Calculated properties

Formula; Space group; Case; Functional; Remark; Result; experimental value
LaNiTeO₆; C2; -; r²SCAN+U; -; single-crystal elastic constant C46 -25.2 GPa; -
Ru5Rh; Cm; -; r2SCAN; -; "L* value 88; CIELAB a* -2; b* coordinate in CIELAB colour space -1; colour coordinate C* (CIELAB) 2"; -
Hg₂SnSe₄; I4̄; (103)-oriented surface; r²SCAN+rVV10; -; E_surf 0.5 J/m2; -
BaBiSbO₆; P3̄1c; Co_{Bi} defect, Δμ from equilibrium with the host's decomposition products; r²SCAN with HSE06 band edges; further charges may be stable; "formation energy in the +2 charge state with the Fermi level at the valence band maximum 0.60 eV; formation energy in the +1 charge state with the Fermi level at the valence band maximum 0.26 eV; formation energy in the 0 charge state with the Fermi level at the valence band maximum 1.41 eV; formation energy in the -1 charge state with the Fermi level at the valence band maximum 3.71 eV; formation energy in the -2 charge state with the Fermi level at the valence band maximum 7.33 eV; formation energy in the -3 charge state with the Fermi level at the valence band maximum 10.99 eV"; -
WSi₂N₄/Mo₀.₅W₀.₅Te₂ bilayer; -; -; r²SCAN+rVV10; -; "interlayer binding energy per unit area 18.56 meV Å⁻²; d_int 3.60 Å; potential step due to the interface dipole -0.162 eV"; -
EuPtAl₂; Cmcm; -; PET-OMat-S (machine-learned potential); -; lowest ω_opt(Γ) (< 0 if imaginary) 73.04 cm-1; -
CrZrSbO₆; P4₂nm; -; r²SCAN with spin–orbit coupling; -; "magnetic anisotropy constant K -0.063 MJ/m³; anisotropy energy E_ani -0.041 meV per magnetic atom"; -
LuAg3Cl6; R-3; -; r²SCAN+rVV10 shifted to the HSE06 gap; -; "n(0) 1.90; ε∞ 3.63; RI at 589 nm 1.94; optical anisotropy Δn in the long-wavelength limit 0.017; birefringence at a wavelength of 589 nm 0.019; constringence 34"; -
AsTe₂; R3̄m; -; HSE06+D3(BJ); -; computed band gap 0.0 eV; -
ZnSiSb2; I-42d; Sb vacancy; DD-RSH-CAM; -; "charge-state transition level (−/2−) referenced to the VBM 0.87 eV; charge-state transition level (−/2−) under the CBM 0.22 eV"; -
W₃MoTe₂Se₆; P6̄m2; -; r²SCAN shifted to the HSE06 gap with spin–orbit coupling; -; "n(0) 3.65; ε∞ 13.3; RI at 589 nm 4.29; optical anisotropy Δn in the long-wavelength limit 0.768; birefringence at a wavelength of 589 nm 1.166; energy at which direct absorption first reaches 1 per micrometre 1.35 eV"; -
YBO₂Te; Cmc2₁; -; r2SCAN; -; "per-atom electron population of the occupied Y(4d) states 1.5; VBM-referenced center of mass of the occupied Y 4d partial DOS -3.65 eV; per-atom electron population of the occupied B(2p) states 1.0; VBM-referenced center of mass of the occupied B 2p partial DOS -8.08 eV; per-atom electron population of the occupied O(2p) states 4.7; VBM-referenced center of mass of the occupied O 2p partial DOS -6.19 eV"; -
SnSbSe₄; C2/m; -; r²SCAN+rVV10; -; "per-atom electron population of the occupied Se(4p) states 4.4; occupied Se 4p band centre relative to EF -2.77 eV"; -
CsRb₂SrBr₅; Immm; -; r²SCAN+rVV10 shifted to the HSE06 gap; -; "energy at which direct absorption first reaches 1 per micrometre 5.25 eV; computed E_onset − Eg 0.25 eV; energy at which direct absorption first reaches 10 per micrometre 6.37 eV; coefficient of direct absorption for 589 nm light 0.00 per μm; maximum theoretical PV efficiency for a 0.5-micrometer-thick absorber (direct absorption only) 0.0 %"; -
TaO₂; Immm; -; r²SCAN+rVV10; -; computed Eg (direct) 1.14 eV; TaO2 (P42/mnm): band gap = 0.3 eV (film, spectroscopic ellipsometry)
NaBa₂AlP₃; C2/m; -; r²SCAN+rVV10; -; cell volume per atom 26 Å^3/atom; -